First-principles data

Formula	Space group	System	Functional	Remark	Result	measured
Ce2CuO4	I4/mmm, No. 139	-	GGA-PBEsol	-	transverse speed of sound in a polycrystal 2.972 km/s; elastic Debye temperature 422.3 K	-
ZnCoIrO6	P-31c, No. 163	-	r2SCAN+U	-	energy of formation -0.98 eV/atom	-
LaZnSi	I-4m2, No. 119	-	r²SCAN	-	states at the Fermi level per eV per atom of its element (La 5d) 0.89; states at the Fermi level per eV per atom of its element (La 4f) 0.063; states at the Fermi level per eV per atom of its element (Zn 3d) 0.014; states at the Fermi level per eV per atom of its element (Si 3p) 0.10	-
K2Sn2S5	C2/c, No. 15	p-type carriers	r2SCAN + spin-orbit coupling	-	Seebeck coefficient at 900 K (doping 1e+18 per cm³) 738 μV/K; Seebeck coefficient at 900 K (doping 1e+19 per cm³) 540 μV/K; Seebeck coefficient at 900 K (doping 1e+20 per cm³) 343 μV/K; Seebeck coefficient at 900 K (doping 1e+21 per cm³) 156 μV/K	-
LaCo2SnSb	P4/nmm, No. 129	-	r2SCAN + spin-orbit coupling	-	orbital moments (spins along c, La) 0.000 μB	-
scheelite-type ZrGeO4	-	Ge monovacancy	r2SCAN with HSE06 band edges	-	transition level above valence band (+2/+1) 1.39 eV; transition level below conduction band (+2/+1) 4.39 eV; transition level above valence band (+1/0) 1.94 eV; transition level below conduction band (+1/0) 3.84 eV; transition level above valence band (0/-1) 2.04 eV; transition level below conduction band (0/-1) 3.73 eV	-
CeZrV2O6	R3	-	r2SCAN+U	-	electrons per atom (filled shells, V 3d) 3.3; band centre from the valence band top (filled shells, V 3d) -2.21 eV; electrons per atom (filled shells, O 2p) 4.9; band centre from the valence band top (filled shells, O 2p) -4.99 eV	-
calcite-type InBO3	R-3c, No. 167	substitutional Mg on the In site, Δμ at the growth limit of lowest defect ΔH_f	r2SCAN with HSE06 band edges	further charges may be stable	formation energy with Fermi level at valence band top (charge 0) 1.58 eV; formation energy with Fermi level at valence band top (charge -1) 2.81 eV	-
amorphous silicon aluminum calcium oxynitride (Si0.44Al0.33Ca0.23O0.642N0.642)	-	-	r²SCAN	a learned potential made the glass	static dielectric constant 9.338	-
GaN	-	Fe–Ga complex (Fe_Ga–Ga_i)	r²SCAN	Fe_Ga–Ga_i(+2) has rearranged away from the named sites; Fe_Ga–Ga_i(+1) has rearranged away from the named sites	transition level above valence band (+2/+1) 1.17 eV	-
Ca2Cu3	Cmce, No. 64	-	r²SCAN	-	mean Bader basin volume (Ca) 15.1 Å³; mean Bader basin volume (Cu) 22.9 Å³	-
VO(S2O7)(SO4)	P-1	-	r2SCAN+rVV10 shifted to the HSE06 gap	-	refractive index at long wavelengths 2.49; electronic permittivity 6.21; refractive index at 589 nm 1.83; birefringence at long wavelengths 1.392; birefringence at 589 nm 0.655; onset of direct absorption at 1 per μm 0.83 eV	-
Co2SiO4	Fd-3m	-	r2SCAN+U	-	shear modulus 90.0 GPa; Young's modulus 236 GPa; Poisson ratio 0.31; density 5.15 g/cm³; hydrostatic bulk modulus 212 GPa; universal anisotropy index 0.01	density 5.17 g/cm³ (spinel), bulk modulus 210 GPa (spinel, powder, static compression XRD); Co2SiO4 (Pnma): shear modulus 62 GPa (ultrasonic resonance); Co2SiO4 (olivine, Pnma): Poisson's ratio 0.316 (single crystal, 298 K, Hill average of single-crystal constants, resonance)
BaVO2(SeO3)F	Pbca, No. 61	-	r²SCAN	-	electron mass (along a) 48 m_e	-
CaZn3Ga	I4mm, No. 107	-	r2SCAN-L	doubtful: it includes the strain energy of another functional's geometry	energy of formation -0.32 eV/atom	-
ordered Mg0.5Hg0.5S	R3m, No. 160	temperature: 300 K	r²SCAN	-	lattice thermal conductivity within one 100 nm grain (a) 3.4 W/(m K); lattice thermal conductivity within one 100 nm grain (b) 3.4 W/(m K); lattice thermal conductivity within one 100 nm grain (c) 0.83 W/(m K)	-
Cs4PbCl6	R-3c, No. 167	-	r2SCAN+rVV10 and r2SCAN	-	electron Frohlich coupling 5.63; hole Frohlich coupling 14.7; mean longitudinal polar phonon 21 meV	-
Hg7Se3Te4	R3m, No. 160	-	PET-MAD-S 1.6 (machine-learned potential)	-	lowest optical phonon at the zone centre (negative if imaginary) 12.19 cm⁻¹	-
CuAgGa2	R3m, No. 160	-	r²SCAN	-	states at the Fermi level per eV per atom of its element (Cu 3d) 0.11; states at the Fermi level per eV per atom of its element (Ag 4d) 0.063; states at the Fermi level per eV per atom of its element (Ga 4s) 0.12; states at the Fermi level per eV per atom of its element (Ga 4p) 0.31	-
AuAsTeO6	P-31c	-	r²SCAN	-	states at the Fermi level per eV per atom of its element (Au 5d) 0.48; states at the Fermi level per eV per atom of its element (As 4s) 0.003; states at the Fermi level per eV per atom of its element (As 4p) 0.001; states at the Fermi level per eV per atom of its element (Te 5s) 0.004; states at the Fermi level per eV per atom of its element (Te 5p) 0.001; states at the Fermi level per eV per atom of its element (O 2p) 0.029	-
(331)-oriented Hf3GeSi5 surface	Cmcm, No. 63	-	GGA-PBEsol	-	work function 4.41 eV	-
ZrPd3Ge2Si2	Pm, No. 6	lattice fixed to that of ZrCo3Ge2Si2	GGA-PBEsol	-	density of states within about 0.2 eV of the Fermi level 0.314 states/eV per atom; shear modulus (Hill average) 42.09 GPa; Young's modulus (Hill average) 119.8 GPa; Poisson's ratio (Hill average) 0.422; longitudinal speed of sound in a polycrystal 5.761 km/s; transverse speed of sound in a polycrystal 2.110 km/s	-
Li3Ni5OF11	P1	-	r2SCAN+U	-	energy above hull 65 meV/atom; density 4.33 g/cm³	-
KNa2P	Fm-3m, No. 225	-	GGA-PBEsol	-	mean electron mass 0.12 m_e	-
ordered Rb2.5Li0.5Sb0.5As0.5	R3m, No. 160	-	HSE06	-	calculated band gap 0.93 eV	-
Hf3MoCN3	Pm-3m, No. 221	-	MACE-MPA-0 (machine-learned potential)	without LO-TO splitting	top optical phonon 490 cm-1	-
Mo4Fe3	P6/mmm, No. 191	-	r2SCAN + spin-orbit coupling	-	magnetic anisotropy constant 3.88 MJ/m³; magnetic anisotropy energy 0.78 meV per magnetic atom	-
Na4PmTm3Te8	R-3m, No. 166	-	r2SCAN+rVV10	-	distance to the next valence band 0.00 eV	-
C8H8BrNO2	P21/c	-	r2SCAN+rVV10	-	nearest neighbours (C–H) 1.08 Å; nearest neighbours (C–O) 1.22 Å; nearest neighbours (C–N) 1.33 Å; nearest neighbours (C–C) 1.38 Å; nearest neighbours (C–Br) 1.90 Å	-
PtBiSb	P213	-	HSE06	-	calculated band gap 0.00 eV	-
SmNi2Ge2	I4/mmm, No. 139	-	r²SCAN	-	states at the Fermi level 0.63 per eV per atom	-
CaO2	Pna21, No. 33	-	r²SCAN	without LO-TO splitting	top optical phonon 888 cm-1	-